According to PET-OMat-S (machine-learned potential), monoclinic ordered Sn0.5Ge0.5 [P21, monoclinic] has a V/N of 26.8 Å³/atom.
At the r2SCAN+rVV10 level, monoclinic F2 Ge2 S3 [P21/c, monoclinic] shows a V/N of 21.1 Å³/atom.
At the r2SCAN+rVV10 level, Mn4FeGa [C2/m] shows a V/N of 13.1 Å³/atom.
According to DFT (LDA), dry ice (CO2) (at 6 GPa) has a V/N of 10.3 Å³/atom. Experiment gives CO2 (Pa-3) at ambient pressure a volume of 14.82 Å³/atom (150 K, diffraction).
According to HSE12, tetragonal Fe1 Pt9 W2 [P4/mmm, tetragonal] has a V/N of 15.0 Å³/atom.
According to r2SCAN+D4, rhombohedral F2 H1 Na1 [R-3m, rhombohedral] has a V/N of 11.5 Å³/atom. In the lab, it shows a volume of 11.98 Å³/atom (diffraction).
According to DFT (LDA), SrB2PtO6 [R-3] has a V/N of 11.1 Å³/atom.
According to DFT (r2SCAN), orthorhombic Ca1 Ge2 Rh1 [Cmcm, orthorhombic] has a V/N of 19.8 Å³/atom.
According to EAM (force field), monoclinic Co1 Fe3 Mo1 [Cm, monoclinic] has a V/N of 12.3 Å³/atom.
According to DFT (r2SCAN), rhombohedral La4 S2 Se1 [R-3m, rhombohedral] has a V/N of 29.4 Å³/atom.
At the DFT (r2SCAN) level, orthorhombic Ni2 Sb1 Sn1 [Pmmn, orthorhombic] shows a V/N of 17.0 Å³/atom.
At the DFT (r2SCAN) level, orthorhombic Au3 Ba2 Sn1 [Imm2, orthorhombic] shows a V/N of 30.5 Å³/atom.
According to r2SCAN+U, monoclinic H2 Na2 Ni3 O10 P2 [C2/m, monoclinic] has a V/N of 10.2 Å³/atom.
At the r2SCAN+U level, a randomly mixed alloy of Sr2Co0.5Ca0.5WO6 [P-1, triclinic] shows a V/N of 13.2 Å³/atom.
According to r2SCANh, orthorhombic In1 O3 Sb1 [Pnma, orthorhombic] has a V/N of 13.3 Å³/atom.
According to HISS, cubic Ba1 Zn1 [Pm-3m, cubic] has a V/N of 35.3 Å³/atom.